First-principles data

K2YbMgBi2 [No. 115], at 300 K by r²SCAN+rVV10 -> lattice thermal conductivity (a) 1.9 W/(m K), lattice thermal conductivity (b) 1.9 W/(m K), lattice thermal conductivity (c) 0.94 W/(m K)
Rb3MnO3 [No. 14], at 300 K by r²SCAN+U -> lattice thermal conductivity (a) 1.0 W/(m K), lattice thermal conductivity (b) 0.85 W/(m K), lattice thermal conductivity (c) 1.2 W/(m K)
CoMn2O4 [No. 141], at 600 K by r²SCAN+U -> lattice thermal conductivity 9.0 W/(m K), isotopically pure lattice thermal conductivity 9.0 W/(m K), lattice thermal conductivity in 100 nm grains 6.1 W/(m K), lattice thermal diffusivity 2.6 mm²/s, isochoric heat capacity 3.53 MJ/(m³ K), heat capacity weighted anharmonic linewidth percent of frequency 2.9
Rb5CuO2Te [No. 123], at 300 K by r²SCAN+rVV10 -> lattice thermal conductivity (a) 1.1 W/(m K), lattice thermal conductivity (b) 1.1 W/(m K), lattice thermal conductivity (c) 0.94 W/(m K)
Sr2MnHfS5 [No. 36], at 600 K by r2SCAN -> lattice thermal conductivity 0.82 W/(m K), isotopically pure lattice thermal conductivity 0.82 W/(m K), lattice thermal conductivity in 100 nm grains 0.73 W/(m K), lattice thermal diffusivity 0.47 mm²/s, isochoric heat capacity 1.75 MJ/(m³ K), heat capacity weighted anharmonic linewidth percent of frequency 7.0
WMo3Se4S4 [No. 156], at 300 K by r²SCAN+rVV10 -> lattice thermal conductivity (a) 69 W/(m K), lattice thermal conductivity (b) 69 W/(m K), lattice thermal conductivity (c) 1.0 W/(m K)
Mn2AlCr3S8 [No. 166], at 300 K by r2SCAN -> lattice thermal conductivity (a) 17 W/(m K), lattice thermal conductivity (b) 17 W/(m K), lattice thermal conductivity (c) 15 W/(m K)
Y6CrSi2S14 [No. 1], at 300 K by r2SCAN -> lattice thermal conductivity 1.6 W/(m K), isotopically pure lattice thermal conductivity 1.6 W/(m K), lattice thermal conductivity in 100 nm grains 1.2 W/(m K), lattice thermal diffusivity 0.90 mm²/s, isochoric heat capacity 1.78 MJ/(m³ K), heat capacity weighted anharmonic linewidth percent of frequency 2.3
CuCo2(AsO4)2 [P-1], at 600 K by r²SCAN+U -> lattice thermal conductivity (a) 4.4 W/(m K), lattice thermal conductivity (b) 3.7 W/(m K), lattice thermal conductivity (c) 3.2 W/(m K)
Cu6TaVS8 [No. 115], at 300 K by r2SCAN -> lattice thermal conductivity (a) 5.4 W/(m K), lattice thermal conductivity (b) 5.4 W/(m K), lattice thermal conductivity (c) 5.8 W/(m K)
LuTa7O19 [No. 188], at 300 K by r2SCAN -> lattice thermal conductivity (a) 1.3 W/(m K), lattice thermal conductivity (b) 1.3 W/(m K), lattice thermal conductivity (c) 2.6 W/(m K)
AlB2 [P6/mmm], at 600 K by r2SCAN (remark: metallic, and in good metals electrons carry most of the heat; by r2SCAN, their part is 180 W/(m K) at 300 K; the lattice part leaves out scattering by electrons, so may be too high) -> lattice thermal conductivity 19 W/(m K), isotopically pure lattice thermal conductivity 20 W/(m K), lattice thermal conductivity in 100 nm grains 16 W/(m K), lattice thermal diffusivity 4.5 mm²/s, isochoric heat capacity 4.25 MJ/(m³ K), heat capacity weighted anharmonic linewidth percent of frequency 3.1
chalcopyrite ZnSnP2, at 300 K by r2SCAN -> lattice thermal conductivity 38 W/(m K), isotopically pure lattice thermal conductivity 44 W/(m K), lattice thermal conductivity in 100 nm grains 11 W/(m K), lattice thermal diffusivity 23 mm²/s, isochoric heat capacity 1.64 MJ/(m³ K), heat capacity weighted anharmonic linewidth percent of frequency 0.36 [measured: thermal conductivity 4.2 W/(m K) (polycrystal, 300 K, flash thermal diffusivity)]
CrTeSe4 [No. 12], at 600 K by r²SCAN+rVV10 -> lattice thermal conductivity (a) 1.7 W/(m K), lattice thermal conductivity (b) 6.4 W/(m K), lattice thermal conductivity (c) 5.4 W/(m K)
Mn4RhS8 [C2/m], at 600 K by r2SCAN -> lattice thermal conductivity 2.6 W/(m K), isotopically pure lattice thermal conductivity 2.7 W/(m K), lattice thermal conductivity in 100 nm grains 2.1 W/(m K), lattice thermal diffusivity 1.2 mm²/s, isochoric heat capacity 2.30 MJ/(m³ K), heat capacity weighted anharmonic linewidth percent of frequency 2.9
CuIn4AlSe8 [No. 111], at 600 K by r²SCAN+rVV10 -> lattice thermal conductivity (a) 1.4 W/(m K), lattice thermal conductivity (b) 1.4 W/(m K), lattice thermal conductivity (c) 1.2 W/(m K)
BaZnV2O7 [P21/c], at 300 K by r2SCAN -> lattice thermal conductivity (a) 1.2 W/(m K), lattice thermal conductivity (b) 0.74 W/(m K), lattice thermal conductivity (c) 0.85 W/(m K)
CaMnO3 [No. 148], at 300 K by r²SCAN+U -> lattice thermal conductivity (a) 10 W/(m K), lattice thermal conductivity (b) 10 W/(m K), lattice thermal conductivity (c) 7.8 W/(m K) [measured: CaMnO3 (orthorhombic perovskite, Pnma): thermal conductivity 3.5 W/(m K) (undoped, approximate)]
MgAl2O4 [No. 156], at 600 K by r2SCAN -> lattice thermal conductivity 11 W/(m K), isotopically pure lattice thermal conductivity 12 W/(m K), lattice thermal conductivity in 100 nm grains 8.2 W/(m K), lattice thermal diffusivity 2.9 mm²/s, isochoric heat capacity 3.91 MJ/(m³ K), heat capacity weighted anharmonic linewidth percent of frequency 2.0
TiFeIrAl [No. 216], at 300 K by r2SCAN -> lattice thermal conductivity 27 W/(m K), isotopically pure lattice thermal conductivity 28 W/(m K), lattice thermal conductivity in 100 nm grains 14 W/(m K), lattice thermal diffusivity 9.7 mm²/s, isochoric heat capacity 2.77 MJ/(m³ K), heat capacity weighted anharmonic linewidth percent of frequency 0.28
Ac2(CN2)S2 [No. 12], at 600 K by r2SCAN -> lattice thermal conductivity 3.2 W/(m K), isotopically pure lattice thermal conductivity 3.2 W/(m K), lattice thermal conductivity in 100 nm grains 2.3 W/(m K), lattice thermal diffusivity 1.9 mm²/s, isochoric heat capacity 1.68 MJ/(m³ K), heat capacity weighted anharmonic linewidth percent of frequency 4.5
MnInCrO4 [No. 74], at 600 K by r²SCAN+U -> lattice thermal conductivity 9.7 W/(m K), isotopically pure lattice thermal conductivity 9.8 W/(m K), lattice thermal conductivity in 100 nm grains 5.4 W/(m K), lattice thermal diffusivity 3.0 mm²/s, isochoric heat capacity 3.23 MJ/(m³ K), heat capacity weighted anharmonic linewidth percent of frequency 2.3
D019 WIr3 [P63/mmc], at 600 K by r2SCAN (remark: metallic, and in good metals electrons carry most of the heat; by r2SCAN, their part is 41 W/(m K) at 300 K; the lattice part leaves out scattering by electrons, so may be too high) -> lattice thermal conductivity (a) 8.9 W/(m K), lattice thermal conductivity (b) 8.9 W/(m K), lattice thermal conductivity (c) 15 W/(m K)
CuRhSnSe4 [No. 74], at 600 K by r2SCAN -> lattice thermal conductivity (a) 2.2 W/(m K), lattice thermal conductivity (b) 2.5 W/(m K), lattice thermal conductivity (c) 2.3 W/(m K)
HoBi2O4Cl [No. 123], at 300 K by r2SCAN -> lattice thermal conductivity (a) 9.4 W/(m K), lattice thermal conductivity (b) 9.4 W/(m K), lattice thermal conductivity (c) 1.2 W/(m K)
WTe2 [No. 160], at 600 K by r²SCAN+rVV10 -> lattice thermal conductivity 8.9 W/(m K), isotopically pure lattice thermal conductivity 9.0 W/(m K), lattice thermal conductivity in 100 nm grains 5.2 W/(m K), lattice thermal diffusivity 5.7 mm²/s, isochoric heat capacity 1.58 MJ/(m³ K), heat capacity weighted anharmonic linewidth percent of frequency 0.80
BaMnSiSe4 [No. 11], at 300 K by r²SCAN+rVV10 -> lattice thermal conductivity (a) 0.72 W/(m K), lattice thermal conductivity (b) 1.1 W/(m K), lattice thermal conductivity (c) 0.69 W/(m K)
Zn5TeSe4 [No. 119], at 300 K by r2SCAN -> lattice thermal conductivity (a) 13 W/(m K), lattice thermal conductivity (b) 13 W/(m K), lattice thermal conductivity (c) 8.6 W/(m K)
Ba6TeSe4 [No. 63], at 300 K by r²SCAN+rVV10 (remark: metallic, and in good metals electrons carry most of the heat; the lattice part leaves out scattering by electrons, so may be too high) -> lattice thermal conductivity (a) 2.5 W/(m K), lattice thermal conductivity (b) 1.3 W/(m K), lattice thermal conductivity (c) 0.90 W/(m K)
Ta2Ir2InSb [No. 122], at 600 K by r2SCAN -> lattice thermal conductivity 7.8 W/(m K), isotopically pure lattice thermal conductivity 7.8 W/(m K), lattice thermal conductivity in 100 nm grains 5.2 W/(m K), lattice thermal diffusivity 3.8 mm²/s, isochoric heat capacity 2.07 MJ/(m³ K), heat capacity weighted anharmonic linewidth percent of frequency 0.79
MgHfIrAl [No. 216], at 600 K by r2SCAN -> lattice thermal conductivity 4.2 W/(m K), isotopically pure lattice thermal conductivity 4.2 W/(m K), lattice thermal conductivity in 100 nm grains 3.3 W/(m K), lattice thermal diffusivity 1.7 mm²/s, isochoric heat capacity 2.48 MJ/(m³ K), heat capacity weighted anharmonic linewidth percent of frequency 2.1
Ca2MnN3 [No. 2], at 600 K by r2SCAN -> lattice thermal conductivity 2.4 W/(m K), isotopically pure lattice thermal conductivity 2.4 W/(m K), lattice thermal conductivity in 100 nm grains 2.1 W/(m K), lattice thermal diffusivity 0.82 mm²/s, isochoric heat capacity 2.86 MJ/(m³ K), heat capacity weighted anharmonic linewidth percent of frequency 4.8